First-principles data

Formula; Symmetry; Case; observed; Theory; Remark; Calculated band gap [eV]
LiFeSi2O6; C2/c, #15; (110) face, 12.6 Å slab; -; HSE06 hybrid DFT; "not the ground state; doubtful: two programs disagree under PBEsol"; 3.7
zinc-blende InN; -; -; band gap = 0.61 eV (zincblende, direct); PBEsol0; -; 1.0
α-PbO; P4/nmm; -1.5% biaxial strain in the (110) plane; unstrained PbO (litharge (α, tetragonal), P4/nmm): band gap = 1.9 eV; B3PW91; -; 2.2
K2CeCoO4; I-4, #82; -; -; HSE06 hybrid DFT; -; 2.8
CrAsO4; Pnma, #62; -; -; GW (G₀W₀@r2SCAN); -; 3.6
Fe5Pd; Cmmm; -; -; r2SCAN meta-GGA; -; 0.0
NaMg2IO6; Pnnm; -; -; HSE06 hybrid DFT; -; 4.5
NaCu2(SeO4)2(OH)2; C2/m; -; -; HSE06 hybrid DFT; -; 2.1
GeSi5; I-4m2; -; -; DD-RSH-CAM with spin-orbit coupling; -; 1.0
MgPo; F-43m, #216; -; -; HSE06 hybrid DFT; -; 1.9
ordered ZrPtSTe1.5Se1.5; Cm, #8; -; -; MS-PBEl; -; 0.0
MgZnGa2Al2O8; Imm2; -1% biaxial strain in the (001) plane; -; mTASK; -; 5.6
SrCe2PuAs4; P2/m, #10; -; -; r2SCAN+rVV10; -; 0.0
ordered Cs0.75Rb0.25Br; Cmmm, #65; uniaxial [001] strain of +1%; -; DD-RSH-CAM; -; 7.6
Zr3Ru4Ga; R-3m; -; -; r2SCAN meta-GGA; -; 0.0
Ca4Ta2O9; Pbcn; -; -; HSE06 hybrid DFT; -; 6.3
Bi12SnO20; I23, #197; -; band gap = 2.86 eV (powder, 295 K, diffuse reflectance); HISS; -; 4.2
ordered Cs0.5Rb1.5PtBi2; Amm2, #38; -; -; LMBJ; -; 0.7
Zn2Cr5(PO4)6; P-1, #2; -; -; HSE06 hybrid DFT; -; 2.3
W3Se5S5; P1, #1; -; -; HSE06 hybrid DFT; -; 1.7
Sr2PdPt; R3m, #160; -; -; HSE12; -; 0.0
orthorhombic LaInO3; Pnma; -; -; SCAN+rVV10; -; 3.4
MgTiCuZn; F-43m, #216; (110) biaxial strain, ε∥ = +3%, ε⊥ = 0; -; HSE06 hybrid DFT; -; 0.0
Ag2CoV2Te6; C2/m, #12; -; -; HSE06 hybrid DFT; -; 0.0